## AlYN2 [P3m1], -1.5% equibiaxial strain in (10-10), other strain components zero
HSE06+BSE results
refractive index at 589 nm with excitons: 2.569

## calcite-type GaBO3 [R-3c]
HSE06+BSE results
refractive index at 589 nm with excitons: 1.958

## hexagonal β-CuCNS, strained +1.12% in shear between [0001] and [11-20]
HSE06+BSE results
refractive index at 589 nm with excitons: 2.320

## Pb2ZrTiO6 [Cm], -4.5% biaxial strain in the (010) plane
HSE06+BSE results
refractive index at 589 nm with excitons: 2.688
measured: PbZr0.5Ti0.5O3 (alloy, P4mm): refractive index 2.54 (film, ellipsometry at 633 nm)